Calculated properties

| Crystal | Symmetry | Case | Functional | Remark | Result | measured |
|---|---|---|---|---|---|---|
| C6H16Cu2N2O12 | P-1, No. 2 | - | rev-vdW-DF2 | - | V/N 9 Å³/atom | volume 9.22 Å³/atom (293 K, diffraction) |
| SrCaNiGa | R3m, No. 160 | - | r2SCAN+rVV10 | - | longitudinal wave velocity 3.14 km/s | - |
| Ti3CoNi2Pt6 | P4/mmm, No. 123 | - | r2SCAN meta-GGA | - | maximum local magnetic moment 1.61 Bohr magnetons; magnetisation μ_0M 0.00 T; abs(P(E_F)) 0.00 %; energy by which FM order is favored over the best competing order -6 meV per magnetic atom | - |
| MgH2CdO2Cl2 | P3m1 | - | mBEEF | - | V/N 15 Å³/atom | - |
| ekanite (Ca2ThSi8O20) | - | H interstitial (H_i) | r2SCAN with HSE06 band edges | - | ε(+/-) − E_v 4.56 eV; E_c − ε(+/-) 2.23 eV | - |
| Ca2Mn9O13 | P-1, No. 2 | - | r2SCAN+U | - | n(Mn 3d) per atom summed over filled states 5.1; normalized first moment of the occupied Mn 3d projected density of states about E_F -4.06 eV; n(O 2p) per atom summed over filled states 5.2; normalized first moment of the occupied O 2p projected density of states about E_F -4.45 eV | - |
| Sn3PS4F3 | R3, No. 146 | - | r2SCAN meta-GGA | - | energy spacing of the two uppermost valence bands 0.11 eV | - |
| Y5Mo2O12 | C2/m, No. 12 | - | r2SCAN+U | - | mean Bader atomic volume of yttrium 12.6 Å³; mean Bader atomic volume of molybdenum 9.4 Å³; mean Bader atomic volume of oxygen 14.1 Å³ | - |
| ordered In0.875Ga0.125Te0.5Se0.5 | Pm, No. 6 | P on the Te site (P_Te) (site 1 of 4), 1 in 8 | r2SCAN+D4 | doubtful: it includes the strain energy of another functional's geometry | energy of substitution 1.3 eV | - |
| BaFeO4 | Pnma, No. 62 | - | r2SCAN+U | - | E_above_hull 122 meV per atom; mass per unit volume 4.69 g/cm³ | - |
| SrCdH2O2F2 | Pm | - | DFT (PBEsol) | - | Debye temperature from elastic constants 315.1 K | - |
| (100)-oriented MgGa2Al2 surface | I4/mmm, No. 139 | 10.3 Å film | PET-OMat-S (machine-learned potential) | - | γ_surf 0.7 J m⁻² | - |